| Compound | Symmetry | Case | Functional | Remark | Result | experiment |
|---|---|---|---|---|---|---|
| CdGeO$_{3}$ ilmenite | R$\bar{3}$, #148 | - | HSE06 | - | clamped-ion dielectric permittivity ε(∞) 3.96; refractive index n 1.99; linear birefringence 0.000; electronic zero-frequency reflectivity R(0) 0.109; electronic polarizability 6.71 Å³ per formula unit | - |
| Cs$_{2}$Tl$_{2}$CaCl$_{6}$ (cesium thallium calcium chloride) | C2/m, #12 | - | HSE06 | - | calculated band gap 4.8 eV | - |
| PbZr$_{3}$O$_{4}$F$_{6}$ | Fm$\bar{3}$m, #225 | p-type transport | HSE06 with spin–orbit coupling | - | Seebeck coefficient α for a doping density of 1e+18/cm³ at 300 K 466 uV/K; Seebeck coefficient α for a doping density of 1e+19/cm³ at 300 K 271 uV/K; Seebeck coefficient α for a doping density of 1e+20/cm³ at 300 K 99 uV/K; Seebeck coefficient α for a doping density of 1e+21/cm³ at 300 K 25 uV/K | - |
| MnVSe$_{4}$ (manganese vanadium selenide) | C2/m, #12 | - | r2SCAN+rVV10 | - | single-layer thickness (outermost atoms, center to center) 2.97 Å; lattice strain on going from bulk to free-standing monolayer -1.2 %; interlayer spacing in the crystal 5.82 Å; distance of closest approach between atoms of different layers 3.54 Å | - |
| Ba-Ca-Sn-Bi compound BaCaSnBi | Pmmm, #47 | - | PET-OMAD-S (machine-learned potential) | - | cell volume per atom 33 Å³/atom | - |
| Mg3FePt12 | P4/mmm | - | r²SCAN | - | G-modulus 88.3 GPa; Young's modulus (Y) 233 GPa; Poisson's coefficient ν 0.32; crystallographic density D$_{x}$ 17.1 g/cm^3; bulk modulus B 215 GPa; universal anisotropy index (5G_V/G$_{R}$ + K$_{V}$/K$_{R}$ − 6) 0.46 | - |
| VP (vanadium phosphide) | Pnma, #62 | - | r²SCAN | - | mean Bader basin volume V$_{Bader}$ of V 9.6 Å³; mean Bader basin volume V$_{Bader}$ of P 17.5 Å³ | - |
| SrMgH$_{4}$ (strontium magnesium hydride) | Cmc2$_{1}$, #36 | temperature: 300 K | r²SCAN | - | upper cut-off frequency enclosing 50% of the integrated spectral thermal conductivity κ(ω) for 100 nm grains 87 cm⁻¹; upper cut-off frequency enclosing 90% of the integrated spectral thermal conductivity κ(ω) for 100 nm grains 353 cm⁻¹ | - |
| VCoP (vanadium cobalt phosphide) | Pnma, #62 | - | r²SCAN | - | electron occupation of the 3d subshell per vanadium atom 4.1; centroid of the occupied V 3d PDOS (E$_{F}$ = 0) -2.27 eV; electron occupation of the 3d subshell per cobalt atom 7.9; centroid of the occupied Co 3d PDOS (E$_{F}$ = 0) -2.53 eV; electron occupation of the 3p subshell per phosphorus atom 3.8; centroid of the occupied P 3p PDOS (E$_{F}$ = 0) -5.65 eV | - |
| SmAuSn | P63mc | - | HSE06 | - | intrinsic electron or hole concentration at 300 K 1.9e+20 cm^-3; intrinsic electron or hole concentration at 600 K 2.1e+20 cm^-3; intrinsic electron or hole concentration at 900 K 2.6e+20 cm^-3 | - |
| LiCrGe$_{2}$O$_{6}$ | P2$_{1}$/c, #14 | - | MS2 | - | isotropic modulus of rigidity 60.4 GPa; Young's modulus (isotropic average) 153 GPa; polycrystalline Poisson's ratio ν 0.264; elastic stiffness coefficient c$_{11}$ 198 GPa; elastic stiffness coefficient c$_{12}$ 85.9 GPa; elastic stiffness coefficient c$_{13}$ 69.4 GPa | - |
| cotunnite-type CaF$_{2}$ | - | - | HSE06 | - | calculated minimum direct band gap 9.859 eV | CaF2 (Fm-3m): smallest direct gap = 12.1 eV (far-UV reflectance) |
| La-Fe-Co compound La$_{2}$Fe$_{2}$Co$_{15}$ | R$\bar{3}$m, #166 | - | r2SCAN+DMFT at 600 K with a fixed double counting, paramagnetic, with an assumed rate for phonons | - | dc resistivity ρ at T = 600 K (DMFT) 76 μΩ·cm; thermoelectric power calculated within DMFT at 600 K 1.4 uV/K | - |
| Pd6Zn2Bi | C2/m | - | r²SCAN | - | density of states at the Fermi energy including spin-orbit interaction 0.54 per eV per atom | - |
| Ti$_{2}$MnCoRh$_{2}$Ga$_{2}$ | P$\bar{4}$m2, #115 | - | r2SCAN with spin–orbit coupling | - | orbital moment per Ti atom (M ∥ c) 0.000 μB; orbital moment per Co atom (M ∥ c) 0.042 μB; orbital contribution to the Ti magnetic moment with spins oriented along the a axis -0.003 μB; orbital contribution to the Co magnetic moment with spins oriented along the a axis 0.044 μB | - |
| Ni6AuZn2 | C2/m | - | r²SCAN | - | plasma frequency ω$_{p}$ 4.60 eV; rms electron group velocity at E$_{F}$ 3.12 ×10⁵ m/s; ρ$_{0λ}$ product 10.4 ×10⁻¹⁶ Ω m²; min. plasma freq. 4.13 eV; max. plasma freq. 5.17 eV; product of bulk resistivity and mean free path (ρ$_{0λ}$) along the optimal axis 8.42 ×10⁻¹⁶ Ω m² | - |
| BaLa$_{2}$O$_{4}$ (barium lanthanum oxide) | Pnma, #62 | point defect Vac$_{\mathrm{O}}$, 4c position, (x, y, z) = (0.49, 0.25, 0.28) | DD-RSH-CAM | further charges may be stable | trap level E$_{t}$ − E$_{v}$ (2+/+) 3.84 eV; trap depth E$_{c}$ − E$_{t}$ (2+/+) 1.87 eV; trap level E$_{t}$ − E$_{v}$ (+/0) 5.08 eV; trap depth E$_{c}$ − E$_{t}$ (+/0) 0.63 eV | - |
| CuAu-I ordered In$_{0.5}$Ga$_{0.5}$As | P$\bar{4}$m2, #115 | Si$_{\mathrm{In}}$–Vac$_{\mathrm{In}}$ pair, ordered alloy | HSE06 | v_In can rearrange into a lower defect | complex binding energy (Si$_{\mathrm{In}}$[+] + Vac$_{\mathrm{In}}$[-] -> (Si$_{\mathrm{In}}$–Vac$_{\mathrm{In}}$)[0], > 0 is attractive) 0.29 eV; complex binding energy (Si$_{\mathrm{In}}$[+] + Vac$_{\mathrm{In}}$[2-] -> (Si$_{\mathrm{In}}$–Vac$_{\mathrm{In}}$)[-], > 0 is attractive) 0.59 eV; complex binding energy (Si$_{\mathrm{In}}$[+] + Vac$_{\mathrm{In}}$[2-] + e⁻ -> (Si$_{\mathrm{In}}$–Vac$_{\mathrm{In}}$)[2-], > 0 is attractive) 0.74 eV | - |
| Nb2MoCN2 | P3m1, no. 156 | hafnium on the niobium site (next to 3 C and 3 N), 1 of 8 replaced | HSEsol+SOC | - | D(E) averaged from about 0.4 eV below to about 0.4 eV above E$_{F}$ 0.198 states/eV per atom | - |
| Ga$_{2}$Te$_{2}$Se | Cc, #9 | - | r2SCAN+rVV10 | - | constant-volume specific heat (Cv, 298 K) 0.252 J/g·K | - |
| Cu$_{2}$MoO$_{6}$ (copper molybdenum oxide) | C2/c, #15 | - | r²SCAN | - | magnetization M 0.0 μB per atom | - |
| RbLiSbCl$_{6}$ | P312, #149 | - | r2SCAN+rVV10 | - | VB1–VB2 splitting in the spin channel of the VBM 1.63 eV | - |
| tetragonal Ba2YCu3O6 | P4/mmm | neutral Ba vacancy, Ba-rich | r²SCAN | - | defect formation energy without geometry optimisation 7.64 eV; change in total magnetic moment 0.0 μB | - |
| La$_{2}$Sc$_{2}$Sb$_{2}$P | I4/mmm, #139 | - | r2SCAN+rVV10 | - | ħω_p (intraband, unscreened) 2.82 eV; minimum unscreened plasma energy over polarizations 2.40 eV; energy of the lowest plasmon mode 13.94 eV; solar energy absorption of an opaque layer 58 %; visible transmittance T$_{vis}$ at a film thickness of 10 nm 41 %; bandwidth of hyperbolic dispersion 0.00 eV | - |